Calculated properties

strontium ruthenium iridium selenide (SrRuIrSe₆) [P312]
functional: SevenNet-l3i5 (machine-learned potential)
polycrystalline shear modulus in the Voigt-Reuss-Hill approximation: 12.43 GPa
Young's modulus (Voigt–Reuss–Hill average): 34.88 GPa
C11: 95.36 GPa
C12: 68.54 GPa
C13: 39.70 GPa
C33: 70.79 GPa

Pm-3m PrCd(111) on P63/mmc SrIn2P2(0001)
functional: r2SCAN+rVV10
remark: this method failed a lab check: work of separation
work of interfacial separation: 2.38 J m-2

WMoSe₂S₂ [P6̄m2], Se_S, growth conditions giving the lowest defect formation energy
functional: r2SCAN+rVV10 with HSE06 band edges
defect formation energy at mid-gap: -0.06 eV

La2PdCu5 [Cmcm]
functional: DFT (r2SCAN)
unscreened intraband plasma energy: 3.48 eV
smallest principal Drude plasma energy ħω_p: 2.47 eV
energy of the lowest-lying plasmon: 11.44 eV
Q_LSP (−ε′/ε″) at 633 nm: 0.42
solar absorptance of an opaque sample: 38 %
daylight transmittance of a 10 nm film: 34 %

C₁₁H₁₀N₂O [Cc]
functional: r2SCAN+rVV10
avg. Bader vol. (C): 9.6 Å³
avg. Bader vol. (H): 6.3 Å³
avg. Bader vol. (O): 17.4 Å³
avg. Bader vol. (N): 11.0 Å³

zirconium titanium tantalum silicide (ZrTiTa₂Si₈) [Amm2], neutral Vac_Ta, supercell of 36 atoms
functional: DFT (r2SCAN)
N(E) within ~0.4 eV of EF: 0.295 states/eV per atom

Ta-Nb-Mn compound TaNb₂Mn₃ [P4/mmm]
functional: DFT (PBEsol)
N(E) within ~0.4 eV of EF: 0.467 states/eV per atom

delta′-Ti₂N
functional: DFT (PBEsol)
volume: 12.3 Å^3/atom
lab value: volume = 12.58 Å³/atom (diffraction)

wurtzite CdS [P63mc]
functional: r2SCAN+rVV10
shear modulus: 15.8 GPa
Young's modulus E: 43.8 GPa
Poisson's ratio σ: 0.38
crystallographic density Dx: 4.79 g/cc
B: 62.9 GPa
universal anisotropy index A^U: 0.18
lab value: shear modulus = 15 GPa, Young's modulus = 45 GPa, Poisson's ratio = 0.38, density = 4.83 g/cm³ (hexagonal, 293 K), bulk modulus = 59 GPa (hexagonal, 293 K, polycrystal average from single-crystal data)

SrO [Pm-3m], electrons
functional: r2SCAN+SOC
thermoelectric power (TEP) at 900 K with doping of 1e+18 per cubic centimetre: -653 μV/K
thermoelectric power (TEP) at 900 K with doping of 1e+19 per cubic centimetre: -455 μV/K
thermoelectric power (TEP) at 900 K with doping of 1e+20 per cubic centimetre: -261 μV/K
thermoelectric power (TEP) at 900 K with doping of 1e+21 per cubic centimetre: -98 μV/K

RhSF [P21/c]
functional: r2SCAN+SOC
valence-band spin splitting: 0.00 meV
k-linear spin-splitting coefficient of the valence band: 0.00 eV Å
spin-splitting energy ΔE (CB): 0.00 meV
conduction band spin splitting parameter αc: 0.00 eV Å

strontium manganese fluoride (SrMnF₆) [P3̄1c]
functional: r2SCAN+U
largest on-site spin moment (sphere-integrated): 2.50 μB
average spin splitting within 1 eV below the valence band maximum: 0.006 eV
mean spin-splitting energy over the first 1 eV of the unoccupied bands: 0.002 eV
energy of the lowest competing magnetic order relative to the lowest altermagnetic order: 0.0 meV per magnetic atom

zirconium titanium oxide (ZrTiO₄) [C2/m]
functional: hybrid DFT (HSE06)
computed lowest direct bandgap: 5.02 eV
bandgap calculated with spin–orbit coupling (SOC): 4.74 eV
lab value: ZrTiO4 (alloy, Pbcn): band gap = 3.65 eV (diffuse reflectance at room temperature)

Ti-Rh-Sn-Pb compound Ti₃Rh₆SnPb₂ [Immm]
functional: r2SCAN+SOC
remark: doubtful: it includes the strain energy of another functional's geometry
ΔHf: -0.59 eV/atom

C₁₀H₈HgI₂N₂S₂ [C2/c]
functional: hybrid DFT (HSE06)
computed lowest direct bandgap: 3.99 eV
bandgap calculated with spin–orbit coupling (SOC): 3.81 eV
computed minimum vertical band gap in the presence of SOC: 3.84 eV

La-Ga-Al compound La₂Ga₃Al [Fmmm]
functional: DFT (r2SCAN)
ε2 at 0.5 eV excluding the intraband (Drude) term: 9.8
ε2 at 0.75 eV excluding the intraband (Drude) term: 11
ε2 at 1 eV excluding the intraband (Drude) term: 13
ε2 at 1.25 eV excluding the intraband (Drude) term: 17
ε2 at 1.5 eV excluding the intraband (Drude) term: 28
ε2 at 2 eV excluding the intraband (Drude) term: 14

La-Ni-Pd-Sn compound La₃NiPd₂Sn₃ [P6̄2m]
functional: DFT (r2SCAN)
plasma frequency along the a axis: 1.6 eV
plasma frequency ωp along c: 2.6 eV

Gd-Th-Pd compound GdThPd₂ [Amm2]
functional: DFT (r2SCAN)
D(EF) with spin-orbit interaction: 0.70 per eV per atom

In₂TeO₆ [Pnnm]
functional: DFT (r2SCAN)
n-type DOS effective mass: 0.30 mₑ
effective density of states in the conduction band at 300 K: 4.2e+18 cm^-3
gap to the next-higher conduction band: 2.51 eV
effective mass of a hole (m*h): 4.6 mₑ
effective hole mass for density of states calculations: 8.7 mₑ
effective DOS Nv (T = 300 K): 6.4e+20 cm^-3

InNbO4 [C2/m], Cl on O's site, site 4i at 0.13 0 0.99
functional: hybrid DFT (HSE06)
donor level (+1/0) above Ev: 3.78 eV
donor level (+1/0) below Ec: 1.27 eV

YCuOSe [P4/nmm], Vac_Se
functional: r2SCAN with HSE06 band edges
full width at half maximum of the emission band at 300 K for hole capture at charge -1: 0.38 eV

cobalt nickel silicide (CoNiSi) [Pnma]
functional: PBEsol+DMFT at 600 K with a fixed double counting
percentage of magnetic-ion-derived states at the poorer edge of the DMFT gap Eg, reported as 0 if Eg is zero or set by a wide band: 0.00 %
mean persistent Co moment (DMFT): 0.29 μB

SmTiO₃Cl [C2/m]
functional: DFT (r2SCAN)
high-frequency relative permittivity: 4.29
ionic dielectric constant: 32.2
refractive index: 2.07
linear birefringence: 0.108
reflectance R (hν < Eg): 0.122
optical polarizability: 11.6 Å³ per formula unit

monolayer phosphorene stacked on monolayer MoSSe
functional: r2SCAN+rVV10 with HSE06 band edges
conduction band offset of phosphorene with respect to MoSSe: -0.177 eV

scandium indium sulfide (ScInS₃) [P2₁/m], mobile holes (h⁺)
functional: r2SCAN+SOC
highest power factor normalised by the relaxation time at 300 K: 5.3 ×10¹⁰ W/(m K² s)
highest power factor normalised by the relaxation time at 600 K: 12 ×10¹⁰ W/(m K² s)
highest power factor normalised by the relaxation time at 900 K: 21 ×10¹⁰ W/(m K² s)

In₃P₂As [Cc], (010) surface, 18.9 Å thick film
functional: LAK
CBM depth below vacuum: 3.97 eV

Mg-Ti-Au-Ag compound MgTiAuAg [F4̄3m]
functional: DFT (r2SCAN)
unit cell dimension a: 6.497 Å

Zn₄Se₃Te [I4̄2m], neutral Teᵢ, 32-atom supercell, elemental reference states
functional: mBEEF
remark: doubtful: it includes the strain energy of another functional's geometry
formation energy E_f: 3.03 eV

Sc₂Mg₂AgAu₂Zn [P4̄m2]
functional: DFT (r2SCAN)
reflectance dip wavelength: 450 nm
R at the reflectance dip: 36 %

lithium copper chloride (Li₃CuCl₄) [R3m]
functional: DFT (PBEsol)
K0: 32 GPa

calcium lead oxide (CaPb₂O₃) [Pnma]
functional: hybrid DFT (HSE06)
computed lowest direct bandgap: 2.94 eV

two-layer pseudowollastonite (CaSiO₃), Vac_Ca, Wyckoff position 4c at (0.25, 0.25, 0), growth conditions giving the defect its lowest formation energy
functional: r2SCAN with HSE06 band edges
remark: further charges may be stable
defect formation energy ΔHD,q (q = +2, EF = EV): 5.88 eV
defect formation energy ΔHD,q (q = -1, EF = EV): 5.86 eV
defect formation energy ΔHD,q (q = -2, EF = EV): 8.19 eV